{"formula": "orthorhombic LiN", "sg": "Immm, orthorhombic", "xc": "r2SCAN", "energy above hull [meV/atom]": 0.0, "cohesive energy [eV/atom]": 3.57, "states at Fermi level [per eV per atom]": 0.18, "unenhanced Sommerfeld coefficient [mJ/(mol K²)]": 0.84, "density [g/cm³]": 1.94}
{"formula": "monoclinic BaBePO4F", "sg": "Cc, monoclinic", "xc": "r2SCAN", "vibrational entropy (50 K) [J/(mol K)]": 14.4, "vibrational entropy (100 K) [J/(mol K)]": 44.0, "vibrational entropy (200 K) [J/(mol K)]": 100.0, "vibrational entropy (298 K) [J/(mol K)]": 146.4, "vibrational entropy (600 K) [J/(mol K)]": 253.6, "vibrational entropy (1000 K) [J/(mol K)]": 346.4}
{"formula": "rhombohedral AlNi16Y2", "sg": "R3m, rhombohedral", "xc": "r2SCAN", "energy above hull [meV/atom]": 31, "cohesive energy [eV/atom]": 4.78, "states at Fermi level [per eV per atom]": 1.00, "unenhanced Sommerfeld coefficient [mJ/(mol K²)]": 44.6, "density [g/cm³]": 8.10}
{"formula": "W2Co8NiGa", "sg": "P3m1", "xc": "PBEsol+DMFT", "electronic heat capacity coefficient γ [mJ/(mol K²)]": 77.30}
{"formula": "orthorhombic Pt6CoW", "sg": "Fmmm, orthorhombic", "xc": "PBEsol+DMFT", "electronic heat capacity coefficient γ [mJ/(mol K²)]": 36.328}
{"formula": "orthorhombic In3PS3", "sg": "Pmn2_1, orthorhombic", "xc": "r²SCAN+rVV10", "vibrational entropy (50 K) [J/(mol K)]": 39.9, "vibrational entropy (100 K) [J/(mol K)]": 92.4, "vibrational entropy (200 K) [J/(mol K)]": 176.4, "vibrational entropy (298 K) [J/(mol K)]": 237.3, "vibrational entropy (600 K) [J/(mol K)]": 352.8, "vibrational entropy (1000 K) [J/(mol K)]": 440.3}
{"formula": "AgTeSe", "sg": "R3m", "xc": "r²SCAN+rVV10", "energy above hull [meV/atom]": 47, "cohesive energy [eV/atom]": 2.82, "states at Fermi level [per eV per atom]": 0.45, "unenhanced Sommerfeld coefficient [mJ/(mol K²)]": 3.21, "density [g/cm³]": 6.38, "formation energy with spin-orbit coupling [eV/atom]": -0.025}
{"formula": "monoclinic Mo4Nb3Ta4", "sg": "C2/m, monoclinic", "xc": "r2SCAN", "energy above hull [meV/atom]": 58, "cohesive energy [eV/atom]": 6.78, "states at Fermi level [per eV per atom]": 0.83, "unenhanced Sommerfeld coefficient [mJ/(mol K²)]": 21.6, "density [g/cm³]": 12.27, "formation energy with spin-orbit coupling [eV/atom]": -0.092}
{"formula": "orthorhombic FeY3C3", "sg": "Cmcm, orthorhombic", "xc": "r2SCAN", "energy above hull [meV/atom]": 53, "cohesive energy [eV/atom]": 6.04, "states at Fermi level [per eV per atom]": 0.32, "unenhanced Sommerfeld coefficient [mJ/(mol K²)]": 5.32, "density [g/cm³]": 5.36}
{"formula": "trigonal Ga2Ni2YLa", "sg": "P-3m1, trigonal", "xc": "r2SCAN", "energy above hull [meV/atom]": 62, "cohesive energy [eV/atom]": 4.41, "states at Fermi level [per eV per atom]": 1.01, "unenhanced Sommerfeld coefficient [mJ/(mol K²)]": 14.28, "density [g/cm³]": 6.75}
{"formula": "rhombohedral Al4PtCo3", "sg": "R3, rhombohedral", "xc": "PBEsol+DMFT", "electronic heat capacity coefficient γ [mJ/(mol K²)]": 24.056}
{"formula": "trigonal GaTaTiC", "sg": "P-3m1, trigonal", "case": "on the lattice of HfTaGaC", "xc": "PBEsol+DMFT", "electronic heat capacity coefficient γ [mJ/(mol K²)]": 4.080}
{"formula": "orthorhombic CuNiCoTi", "sg": "Pmmm, orthorhombic", "xc": "r2SCAN", "energy above hull [meV/atom]": 74, "cohesive energy [eV/atom]": 4.71, "states at Fermi level [per eV per atom]": 0.17, "unenhanced Sommerfeld coefficient [mJ/(mol K²)]": 1.60, "density [g/cm³]": 8.21}
{"formula": "orthorhombic Zn2LaGeN", "sg": "Cmcm, orthorhombic", "xc": "r2SCAN", "energy above hull [meV/atom]": 29, "cohesive energy [eV/atom]": 3.75, "states at Fermi level [per eV per atom]": 0.14, "unenhanced Sommerfeld coefficient [mJ/(mol K²)]": 1.60, "density [g/cm³]": 7.03}
{"formula": "Sr2RhO4", "sg": "I4/mmm", "experimental value": "Sr2RhO4 (I41/acd): Sommerfeld coefficient = 17.71 mJ/(mol K²) (from 1.5 to 7 K, from the heat capacity, on a single crystal)", "xc": "PBEsol+DMFT at 600 K, paramagnetic", "mass enhancement by DMFT": 1.53, "electronic heat capacity coefficient γ by DMFT, per formula unit [mJ/(mol K²)]": 18.1, "instantaneous local moment by DMFT [μB]": 1.374, "lasting local moment by DMFT [μB]": 0.42, "paramagnet's gap by DMFT [eV]": 0.0}
{"formula": "orthorhombic Al2Fe3", "sg": "Fdd2, orthorhombic", "case": "-1.6% biaxial strain in the (010) plane", "xc": "PBEsol+DMFT", "electronic heat capacity coefficient γ [mJ/(mol K²)]": 51.65}